Calculated properties

Al1 B1 Mg1 O5 Zn1 (space group Pbam); GGA-PBEsol; shear modulus: 84 GPa; modulus of elasticity in tension: 218 GPa
C30H18N6O4S12 (space group P-1); r2SCAN+rVV10; V/N: 12.2 Å3/atom
Al1 O1 Zr3 (space group Cmcm); r²SCAN; temperature coefficient of resistivity at room temperature: 0.38 % per K; 77 K resistivity: 5.0 μΩ cm; 300 K resistivity of a 8 nm line along the most conductive of the three axes: 25 μΩ cm; current-weighted average electron MFP ⟨ℓ⟩ at room temperature: 4.5 nm; Drude relaxation time at room temperature: 9.8 fs; carrier thermal conductivity at room temperature according to the Wiedemann–Franz law: 19 W m⁻¹ K⁻¹
InTe (indium monotelluride) (space group P-6m2); r2SCAN+rVV10; valence-band hole effective mass within the ab plane: 0.99 m0; hole effective mass along [001]: 0.097 m0 [lab value: InTe (I4/mcm): hole mass 0.2 m_e (in the basal plane, ARPES), hole mass 2 m_e (along c, ARPES)]
Ho1 Na2 Pm1 S4 (space group P2/m); r²SCAN; V/N: 23.2 Å3/atom
Ag5 Ni3 (space group Cmmm); r²SCAN; V/N: 14.7 Å3/atom
w-aluminum nitride, vacancy–carbon complex (V_{Al}–C_{N}); HSE (remark: C_N–v_Al(0) can rearrange into a lower defect; C_N–v_Al can rearrange into a lower defect; v_Al can rearrange into a lower defect); pair binding energy for neutral defects (positive if bound): 2.10 eV
Pd3 Ti2 Zn1 (space group P4mm); r²SCAN; 3d orbital population per Ti atom (occupied states): 2.8; DOS-weighted average of E − EF over occupied Ti 3d states: -2.23 eV; 4d orbital population per Pd atom (occupied states): 9.3; DOS-weighted average of E − EF over occupied Pd 4d states: -3.65 eV; 3d orbital population per Zn atom (occupied states): 9.9; DOS-weighted average of E − EF over occupied Zn 3d states: -7.55 eV
Na2CaP2S6·8H2O (space group C2/c), fluorine on the oxygen site, 8f site at (0.01, 0.04, 0.65); r2SCAN+rVV10 with HSE06 band edges; (+/-) level relative to the valence band maximum: 2.12 eV; (+/-) level's depth below the conduction band minimum: 2.35 eV
La2 Rh3 Ru1 (space group P63/mmc); r²SCAN; reflectance (λ = 450 nm): 61 %; reflectance (λ = 550 nm): 59 %; reflectance (λ = 633 nm): 60 %; reflectance (λ = 650 nm): 60 %
Ge1 Sc4 Se1 Te2 (space group P2/m); r²SCAN; germanium electric field gradient (Vzz): 0.81 ×10²¹ V/m²; asymmetry parameter of the electric field gradient at Ge: 0.44; absolute value of the nuclear quadrupole coupling constant of germanium: 3.86 MHz; position of the highest-frequency peak in the germanium NQR spectrum: 0.633 MHz; selenium electric field gradient (Vzz): 1.19 ×10²¹ V/m²; asymmetry parameter of the electric field gradient at Se: 0.91
zeolite ABW-type LiZnAsO4·H2O; r²SCAN; electron m* (∥ a): 0.47 m0; me*[001]: 0.47 m0; conduction-band effective mass along b: 0.54 m0